Computed values

GdMg₃ (space group Fm3̄m, #225) was studied in r2SCAN+rVV10, where its rigidity modulus equals 30 GPa and its tensile modulus equals 72 GPa. lead hydroxide bromide (space group R3m, #160) was studied in r2SCAN, where its crystallographic density Dx equals 6.22 g cm⁻³, its formation energy with respect to competing phases equals 51 meV/atom and its cohesive energy Ec equals 3.46 eV/atom. Measurements on Pb(OH)Br (rhombic (laurionite-type, bromolaurionite), Pnma) find a density of 6.721 g/cm³ (single crystal, 292 K, printed as specific gravity). YScAlN₃ (space group P3m1, #156) (-1% (0001) biaxial strain) was studied in PBEsol, where its shear modulus (VRH average) equals 131.0 GPa, its Young's modulus (Voigt–Reuss–Hill average) equals 326.9 GPa, its elastic constant C11 equals 395.0 GPa, its elastic constant C12 equals 141.8 GPa and its elastic constant C13 equals 104.1 GPa. Within PBEsol, AlB2-type zirconium diboride (space group P6/mmm, #191) (under 2.5 GPa pressure) is found to have a lattice constant a of 3.147 Å, a unit-cell edge length c of 3.495 Å, a crystallographic density Dx of 6.252 g cm⁻³, a nearest-neighbor distance averaged over all atoms of 2.051 Å, a shortest B–neighbor distance in the first coordination shell of 1.817 Å and a longest B bond length in the first coordination shell of 1.817 Å. When ZrB2 (P6/mmm) at ambient pressure is measured, a = 3.17, c = 3.532 Å (polycrystal, X-ray diffraction) and the density is 6.09 g/cm³ (X-ray density). Within perturbation theory (r2SCAN), indium antimonate (space group I4₁md, #109) (temperature: 300, bands: hse06, carriers: holes, doping: 19) is found to have an electronic relative permittivity εel provided to AMSET of 4.3. Ni₂FeSbO₆ (space group R3, #146) was studied in r2SCAN+U, where its largest atom-resolved magnetic moment equals 3.92 Bohr magnetons, its volume magnetization μ0M equals 0.11 T and its min(E_non-FM) − EFM equals -61 meV per magnetic atom. Within HSE06@PBE, PbCdSe₂ (space group R3m, #160) is found to have a computed direct gap Eg,dir of 2.193 eV. Within r2SCAN, Ba₄Fe₃ZrO₁₂ (space group P4/mmm, #123) is found to have a computed bandgap of 0.00 eV. K2PdI3Cl (space group Amm2) was studied in r2SCAN+rVV10, where its magnetic moment equals 0.00 μB/atom. Within r2SCAN+rVV10, SnAs₂S (space group Pmn2₁, #31) is found to have a magnetic moment of 0.00 μB/atom. Within r2SCAN with independent particles and HSE06's gap, sodium lutetium sulfide (space group R3̄m, #166) (gap: HSE06, wavelength: 589, thickness: 500) is found to have an IPA optical dielectric constant of 4.92. Ba₂P₂PoS₅ (space group P1, #1) was studied in r2SCAN+rVV10, where its computed Eg (direct) equals 1.71 eV.